Calculated properties

Formula & Space group & Case & Theory & Remark & Result & lab value \\
\hline
WMo₃Se₃Te₅ & P3m1 & - & DFT (LDA) & doubtful: it includes the strain energy of another functional's geometry & formation energy from the elements -0.34 eV per atom & - \\
KSbBr₄ & C2/c & - & r2SCAN+rVV10 & - & closest Sb–Br contact distance 2.69 Å; closest K–Br contact distance 3.20 Å & - \\
Na₄Ce₃SnS₈ & R3̄m & - & DFT (r2SCAN) & - & mean atomic volume 24.3 Å3/atom & - \\
La₄GeAsTe₂ & P2/m & ε_biax = +1% in the (010) plane & hybrid DFT (HSE06) & - & theoretical E_g 0.00 eV & - \\
Hf₃CuSi₃As₃ & P4/nmm & - & DFT (r2SCAN) & - & magnetization M 0.00 μB per atom & - \\
CsAuPaTe3 & Cmcm & - & r2SCAN+rVV10 & - & m_e* 7.20 m_e & - \\
Ta₄CoRh₅ & P1̄ & - & DFT (r2SCAN) & - & plasma frequency ω_p 2.41 eV; RMS Fermi velocity 2.09 ×10⁵ m/s; ρ_0λ product 20.0 ×10⁻¹⁶ Ω m²; minimum unscreened plasma frequency 2.13 eV; maximum Drude plasma frequency 2.68 eV; figure of merit ρλ along the optimal transport axis 17.1 ×10⁻¹⁶ Ω m² & - \\
Ca2Zn7F18 & P-1 & - & DFT (r2SCAN) & - & B/G 2.55; longitudinal speed of sound 4.72 km s⁻¹; shear wave velocity 2.39 km s⁻¹; Debye velocity 2.68 km s⁻¹; Debye temperature 349 K; lower limit of lattice thermal conductivity 1.0 W/(m·K) & - \\
CaGe₂S₃ & I4/mmm & - & hybrid DFT (HSE06) & - & theoretical E_g 0.97 eV & - \\
Ni₅SnAs & P4/mmm & - & DFT (r2SCAN) & - & Fermi-level DOS including spin-orbit effects 0.70 per eV per atom & - \\
C₁₆H₁₄FeN₆S₄ & P1̄ & - & r2SCAN+rVV10 & - & mean atomic volume 11.8 Å3/atom & volume = 12.38 Å³/atom (293 K, diffraction) \\
Zn2SeS & P-4m2 & - & DFT (r2SCAN) & - & mean atomic volume 21.1 Å3/atom & - \\
C₁₂H₈BrClN₂O₄ & P1̄ & - & r2SCAN+rVV10 & - & hole mass m_h at 10 degrees from [101̄] 3.9 m_e; effective mass of holes at 13° to the ac-plane normal 6.4 m_e; hole mass m_h at 16 degrees from [101] 42 m_e & - \\
TaMo₄N₅ & Amm2 & - & OFR2 & - & formation energy from the elements -0.72 eV per atom & - \\
film of LaMg(100) [Pm3̄m] on HfO₂(100) [Pca2₁] & - & - & r2SCAN+rVV10 with HSE06 band edges & this method failed a lab check: a barrier's change between two metals on one substrate & n-type SBH 1.22 eV; p-type SBH 4.82 eV & - \\
CaIrP & P213 & Au substituting for Ir, 1 in 8 & N12 & - & substitution energy 0.83 eV & - \\